DFT results

Pd<sub>2</sub>YAl [P4/mmm]
functional: DFT (r2SCAN)
volume: 17.5 Å^3/atom

Ca4Pt3 [R-3m]
functional: PET-OMat-S (machine-learned potential)
volume: 24.4 Å^3/atom

C<sub>7</sub>H<sub>9</sub>NO<sub>2</sub>S [P1], -0.75% biaxial strain in the (100) plane
functional: rVV10
remark: doubtful: the cell isn't fully relaxed
volume: 9.5 Å^3/atom
expt.: unstrained C7H9NO2S (P1): volume = 10.14 Å³/atom (295 K, diffraction)

KNpO<sub>11</sub>N<sub>3</sub> [C2/c]
functional: DFT (r2SCAN)
volume: 14.3 Å^3/atom

AlFeCoO<sub>4</sub> [P4<sub>1</sub>]
functional: r²SCAN+U
volume: 10.0 Å^3/atom

CrAlZnO<sub>4</sub> [Imma]
functional: r²SCAN+U
volume: 9.9 Å^3/atom

AgZr2(PO4)3 [R-3c]
functional: DFT (r2SCAN)
volume: 14.4 Å^3/atom

Mg<sub>2</sub>BrI<sub>3</sub> [Pm], +1.5% uniaxial strain along [010]
functional: MACE-MPA-0+D3(BJ) (machine-learned potential)
volume: 32.9 Å^3/atom

Zn<sub>3</sub>Ag [P-6m2]
functional: DFT (r2SCAN)
volume: 15.0 Å^3/atom

Ir<sub>2</sub>EuSr<sub>7</sub>O<sub>12</sub> [R32]
functional: DFT (r2SCAN)
volume: 14.7 Å^3/atom

SnGeC [P3m1]
functional: vdW-DF3-opt2
volume: 19.4 Å^3/atom

orthorhombic Mo<sub>3</sub>Al<sub>2</sub>O<sub>12</sub>
functional: DFT (r2SCAN)
volume: 15.2 Å^3/atom

Cu<sub>2</sub>Fe<sub>4</sub>Ti<sub>5</sub>Zr [I4/mmm]
functional: DFT-LDA
volume: 13.0 Å^3/atom

wurtzite-stannite ZnCu<sub>2</sub>GeSe<sub>4</sub>
functional: vdW-DF2
volume: 25.0 Å^3/atom
expt.: ZnCu2GeSe4 (I-42m): volume = 21.73 Å³/atom (diffraction)

Al<sub>5</sub>Ba<sub>5</sub>Si [P-6m2]
functional: DFT (r2SCAN)
volume: 31.4 Å^3/atom

B<sub>3</sub>N<sub>2</sub>P [I-4m2], +4.5% uniaxial strain along [100]
functional: DFT-LDA
volume: 7.7 Å^3/atom

Sc4SnTe3 [Pm-3m]
functional: DFT (PBEsol)
volume: 24.5 Å^3/atom

MgGeBi<sub>2</sub> [P-3m1]
functional: r²SCAN+rVV10
volume: 28.8 Å^3/atom

Ir<sub>9</sub>Nb<sub>2</sub>Hf [P-3m1]
functional: DFT-LDA
volume: 14.5 Å^3/atom

Sn<sub>3</sub>O<sub>4</sub> [P2<sub>1</sub>/c]
functional: rVV10
volume: 17.2 Å^3/atom

Al<sub>2</sub>CuTi [I-4m2]
functional: DFT-LDA
volume: 14.2 Å^3/atom

GaAlB2As4 [Pm]
functional: DFT (r2SCAN)
volume: 18.2 Å^3/atom

C<sub>14</sub>H<sub>22</sub>N<sub>2</sub>Sn [Cmcm]
functional: r²SCAN+rVV10
volume: 8.9 Å^3/atom

Au<sub>3</sub>Cs<sub>3</sub>P<sub>2</sub> [R-3m]
functional: DFT (r2SCAN)
volume: 32.6 Å^3/atom

ThCr2Si2-type ErFe₂Ge₂
functional: DFT (PBEsol)
volume: 15.4 Å^3/atom

Li2CdSnS3Se [Cm]
functional: mBEEF
volume: 23.6 Å^3/atom

Pt<sub>2</sub>CuCaO<sub>6</sub> [Immm]
functional: r²SCAN+U
volume: 11.1 Å^3/atom

In<sub>4</sub>As<sub>2</sub>Se<sub>3</sub> [Cc]
functional: r²SCAN+rVV10
volume: 29.0 Å^3/atom

Al<sub>3</sub>GaN<sub>2</sub>As<sub>2</sub> [Cmm2]
functional: DFT (r2SCAN)
volume: 15.8 Å^3/atom

Mo<sub>2</sub>W<sub>2</sub>SeTe<sub>7</sub> [P3m1], +1% uniaxial strain along [1-100]
functional: rev-vdW-DF2
volume: 24.9 Å^3/atom

Ga<sub>4</sub>C<sub>3</sub> [R-3m], -0.8% biaxial strain in the (0001) plane
functional: DFT (r2SCAN)
volume: 12.2 Å^3/atom

Cu<sub>2</sub>Mg<sub>2</sub>Sr<sub>3</sub>As<sub>4</sub> [P-3m1]
functional: vdW-DF3-opt1
volume: 22.9 Å^3/atom